{"formula": "tetragonal SrPbHf2O6", "sg": "I-42m", "xc": "GGA-PBEsol", "mean atomic volume [Å3/atom]": 13.5}
{"formula": "pyrite-type osmium(IV) oxide", "xc": "isotropic Eliashberg theory in PBEsol", "isotropic Eliashberg Tc [K]": 0.0}
{"formula": "cubic Sr3EuO4", "sg": "Pm-3m", "xc": "r²SCAN", "calculated density [g/cc]": 5.86, "E_compound − E_competing phases [meV/atom]": 19, "cohesive energy (E_coh) [eV/atom]": 5.34, "density of states at the Fermi level [per eV per atom]": 0.13}
{"formula": "monoclinic Hf2SnS6", "sg": "C2/m", "case": "sheet, 1-layer-thick film", "xc": "optB88-vdW", "harmonic average of the effective mass of holes over crystal directions [m_0]": 0.429}
{"formula": "triclinic CsCoI4", "sg": "P-1", "xc": "r²SCAN+U+rVV10", "net magnetization [Bohr magnetons per atom]": 0.00}
{"formula": "MnTc2O8", "sg": "C2/c", "xc": "r²SCAN", "net magnetization [Bohr magnetons per atom]": 0.00}
{"formula": "trigonal strontium magnesium niobate", "sg": "P-3m1", "xc": "r²SCAN, of the electrons alone, at long wavelengths", "refraction index": 2.060, "birefringence magnitude": 0.034}
{"formula": "Li3Sb", "sg": "Fm-3m", "observed": "volume 17.75 Å³/atom (diffraction)", "xc": "MACE-MPA-0 (machine-learned potential)", "mean atomic volume [Å3/atom]": 17.6}
{"formula": "Cs2LiLuCl6", "sg": "Fm-3m", "xc": "r²SCAN+rVV10", "remark": "without LO-TO splitting", "highest Γ-point phonon frequency [cm^-1]": 293}
{"formula": "tetragonal GaAl2BN4", "sg": "I-42m", "xc": "DFT-LDA", "calculated lowest direct bandgap [eV]": 3.035}
{"formula": "rhombohedral La2NiPtO6", "sg": "R-3", "xc": "r²SCAN+U", "E_f [eV/atom]": -2.45}
{"formula": "tetragonal Sr2CoO3F", "sg": "P4/nmm", "observed": "Sr2CoO3F (alloy, I4/mmm): ordered moment 3.18 μB (for Co, 3 K, neutron powder diffraction)", "xc": "r²SCAN", "largest local moment [μ_B]": 2.70, "magnetic polarization J [T]": 0.00, "E(lowest non-FM order) − E(FM) [meV per magnetic atom]": -71}
{"formula": "hexagonal LaNi2H4", "sg": "P6/mmm", "xc": "r²SCAN", "remark": "the magnetic order is undecided", "net magnetization [Bohr magnetons per atom]": 0.13}
{"formula": "rhombohedral Sc6NpO12", "sg": "R-3", "xc": "GGA-PBEsol", "E_f [eV/atom]": -3.46}
{"formula": "tetragonal GaAlN2", "sg": "P4/mmm", "case": "-3% strain along [001], no Poisson relaxation", "xc": "PET-OMat-S (machine-learned potential)", "energy relative to the unstrained structure [meV/atom]": 9.808, "σ (uniaxial, tension positive) [GPa]": -12.50}
{"formula": "germanium", "observed": "shear modulus 54.5 GPa (isotropic aggregate from single-crystal elastic data), Young's modulus 130.3 GPa (cubic, 298 K), C11 129 GPa (diamond), C12 49.4 GPa (298 K), C44 67 GPa (cubic, single crystal, 298 K, adiabatic)", "xc": "GFN1-xTB (tight binding)", "DOS within ~0.4 eV of EF [states/eV per atom]": 0.061, "G_Hill [GPa]": 32.62, "Young's modulus (Voigt–Reuss–Hill average) [GPa]": 84.61, "C11 [GPa]": 103.8, "C12 [GPa]": 52.28, "C44 [GPa]": 38.22}
{"formula": "cubic Ba2BeF6", "sg": "Fm-3m", "xc": "HSE06, of the electrons alone, at long wavelengths", "birefringence magnitude": 0.000, "refraction index": 1.550}
{"formula": "monoclinic KCr3S5", "sg": "C2/m", "xc": "GGA-PBE", "mean atomic volume [Å3/atom]": 19.1}
{"formula": "tetragonal thallium(I) perrhenate", "observed": "TlReO4 (phase not stated): bulk modulus 26 GPa", "xc": "r²SCAN+rVV10", "incompressibility [GPa]": 31}
{"formula": "trigonal GaAl2P3", "sg": "P3m1", "case": "-2.4% equibiaxial strain in (0001)", "xc": "RPBE", "harmonic average of the effective mass of holes over crystal directions [m_0]": 0.314}
{"formula": "trigonal GaBNP", "sg": "P3m1", "xc": "AM05", "mean atomic volume [Å3/atom]": 11.7}
{"formula": "tetragonal YGaN2", "sg": "P-4m2", "xc": "PBE0", "calculated bandgap energy [eV]": 2.35}
{"formula": "trigonal BeZnS2", "sg": "P3m1", "case": "+3% equibiaxial strain in (0001)", "xc": "GGA-PBEsol", "calculated lowest direct bandgap [eV]": 3.083}
{"formula": "monoclinic LuY(BO3)2", "sg": "P2/c", "xc": "r²SCAN", "E_f [eV/atom]": -3.33}